r2SCAN meta-GGA predicts that PbBrCl (lead bromochloride) (space group No. 31) has a net magnetic moment of 0.0 μB per atom.

r2SCAN meta-GGA predicts that SrPdZn (space group No. 62) has a density of 6.46 g/cm³, an energy above competing phases of -11 meV/atom, a cohesive energy of 3.02 eV/atom and a states at Fermi level of 0.37 per eV per atom.

r2SCAN+rVV10 gives Ba$_{2}$HOI (space group No. 67) a largest Brillouin figure n⁷p²/ρv of 434.9 10⁻⁹ m² s/kg, a change of the mean refractive index with pressure of 29.39 10⁻³ per GPa, a largest stress-optic coefficient of 13.08 per TPa and a largest acousto-optic figure of merit for longitudinal sound of 34.9 10⁻¹⁵ s³/kg.

SevenNet-l3i5 (machine-learned potential) gives Al$_{8}$As$_{7}$P (space group No. 156) a shear modulus (Hill average) of 31.85 GPa, a Young's modulus (Hill average) of 82.69 GPa, a highest zone-centre vibration of the computed cell of 388.0 cm⁻¹, an energy of mixing from AlAs and AlP in the P63mc structure of 0.472 meV/atom, a Poisson's ratio (Hill average) of 0.298 and a Vickers hardness (empirical estimate) of 4.809 GPa.

DFT-LDA predicts that TiAl$_{2}$ (space group No. 164) has a volume of 16 Å³ per atom. In the lab, TiAl2 (Cmmm) shows a volume of 16.09 Å³/atom (diffraction).

r2SCAN+rVV10 gives Li$_{2}$MgPb (space group No. 225) a shear modulus of 22 GPa and a Young's modulus of 54.3 GPa.

DD-RSH-CAM with spin-orbit coupling gives AlTh$_{2}$SiN$_{5}$ (space group No. 46) a theoretical excess of the least direct gap over the band gap by DD-RSH-CAM of 0.07 eV.

r2SCAN meta-GGA gives ZrCu$_{2}$P$_{2}$ (space group No. 164) a density of 6.04 g/cm³, an energy above competing phases of -79 meV/atom, a cohesive energy of 4.83 eV/atom and a states at Fermi level of 0.11 per eV per atom.

r2SCAN meta-GGA predicts that Ca$_{3}$B$_{2}$N$_{4}$ (space group No. 71) (no spin) has a density of 2.69 g/cm³ and a cohesive energy of 5.47 eV/atom. In experiments on Ca3B2N4 (β, cubic, Im-3m), the density is 2.511 g/cm³ (calculated from X-ray cell).

r2SCAN+rVV10 gives Rb$_{2}$AgBSe$_{4}$ (space group No. 2) a density of 4.21 g/cm³ and a cohesive energy of 3.41 eV/atom.

r2SCAN+rVV10 predicts that ThOSe (space group P4/nmm) has a density of 9.52 g/cm³ and a cohesive energy of 7.27 eV/atom. Measurements on ThOSe (P4/nmm) find a density of 9.61 g/cm³ (PbFCl type, directly measured density).

a learned potential, quasi-harmonic to first order, on a structure that the potential relaxed and DFT didn't gives MoZn$_{9}$ (space group No. 166) a mean linear thermal expansion at 300 K by a learned potential of 18.1 10⁻⁶/K, a mean Grüneisen parameter at 300 K by a learned potential of 1.96, a thermal pressure coefficient at 300 K by a learned potential of 5.33 MPa/K, a thermal expansion along a at 300 K by a learned potential of 17.8 10⁻⁶/K, a thermal expansion along b at 300 K by a learned potential of 17.8 10⁻⁶/K and a thermal expansion along c at 300 K by a learned potential of 18.8 10⁻⁶/K.

r2SCAN+rVV10 gives cubic zirconia (space group No. 225) a net magnetic moment of 0.0 μB per atom.

GGA-PBE predicts that ErVB$_{4}$ (space group No. 65) (remark: 4f moments left out) has a net magnetic moment of 0.0 μB per atom.

r2SCAN meta-GGA gives AlVO$_{4}$ (aluminum vanadate) (space group No. 14) a density of 2.35 g/cm³ and a cohesive energy of 6.09 eV/atom.

r2SCAN meta-GGA gives V$_{2}$Mn$_{2}$Fe$_{5}$Al$_{4}$ (space group No. 63) a theoretical band gap of 0.0 eV.